Simulation summary

compound & symmetry & system & measured & theory & remark & volume [Å³/atom] \\
\hline
CaZnSn & P63mc & at 1 GPa & CaZnSn (P63mc) at ambient pressure: volume 23.86 Å³/atom (diffraction) & LDA & - & 21.5 \\
LuAu2 & P6/mmm & +2.4% uniaxial strain along [0001] & - & PET-OMat-S (machine-learned potential) & - & 21.4 \\
Ba2FePtO6 & Fm-3m & - & - & r2SCAN+U & - & 13.1 \\
Pd2Au2MoTe5 & Cmcm & - & - & r2SCAN+rVV10 & - & 22.8 \\
Cu0.746Al0.254 & Fm-3m & random mixed crystal & - & r²SCAN & - & 12.2 \\
SnGa4Te7 & Pc & - & - & MACE-MPA-0+D3(BJ) (machine-learned potential) & - & 33.2 \\
Cs2NaCrI6 & P-3m1 & - & - & r²SCAN & - & 43.4 \\
ordered Rb3TeSe0.5S0.5 & P3 & - & - & r2SCAN+SOC & - & 41.7 \\
rutile VO2 & P42/mnm & - & volume 9.77 Å³/atom (diffraction) & PET-OMat-S (machine-learned potential) & - & 10.3 \\
PrCrO4 & I41/amd & - & volume 14.45 Å³/atom (diffraction) & r2SCAN+U & - & 14.7 \\
Li8Mn2Pd2O11 & P1 & - & - & r2SCAN+U & - & 9.0 \\
Ca4MgS5 & Immm & - & - & r²SCAN & - & 22.0 \\
Cs2Pb3 & C2/c & - & - & r²SCAN & - & 46.2 \\
L12 TiPd3 & - & -3% uniaxial strain along [111] & unstrained TiPd3 (Pm-3m): volume 13.94 Å³/atom (diffraction) & OFR2 & - & 14.3 \\
Ba2LaNbO6 & C2/m & - & volume 16.10 Å³/atom (diffraction) & rev-vdW-DF2 & - & 16.1 \\
PbB2Se3S & C2 & - & - & LDA & - & 20.2 \\
Sr2AuIn8 & P4/mmm & - & - & r²SCAN & - & 26.8 \\
FeCoZnGe & I-4m2 & - & - & r²SCAN & - & 12.0 \\
CrCoAlB2 & Amm2 & - & - & r²SCAN & - & 9.3 \\
CrRuSbO6 & P42nm & - & - & r2SCAN+U & - & 10.7 \\
Pt4CuAgGa2 & Cmmm & - & - & GGA-PBEsol & - & 14.4 \\
Ba2LaGaSe5 & Cmc21 & - & - & r2SCAN+rVV10 & - & 30.3 \\
Zn2SnSe2S2 & C2 & - & - & PET-OMat-S (machine-learned potential) & - & 25.1 \\
Cu3BiTe4 & C2/m & - & - & r²SCAN & - & 25.0 \\
Ag2SnS2Se & Cmc21 & - & - & r²SCAN & - & 25.6 \\
LiCu2Sn & P63/mmc & - & - & r²SCAN & - & 15.0 \\
LaCu4Ti2TaO12 & P-1 & - & - & r2SCAN+U & - & 10.7 \\
MgScPt4Ga2 & Amm2 & - & - & PET-OMAD-S (machine-learned potential) & - & 15.9 \\
Sr2NiSeO6 & I4/m & - & - & r²SCAN & not the ground state & 11.5 \\
ScPt5In2 & I4/mmm & -0.75% biaxial strain in the (001) plane & - & GGA-PBEsol & - & 16.3 \\
rutile chromium dioxide & - & - & volume 9.50 Å³/atom (diffraction) & LDA & - & 9.0 \\
Cu2Ag3Al4 & Fmm2 & - & - & PET-OMat-S (machine-learned potential) & - & 15.5 \\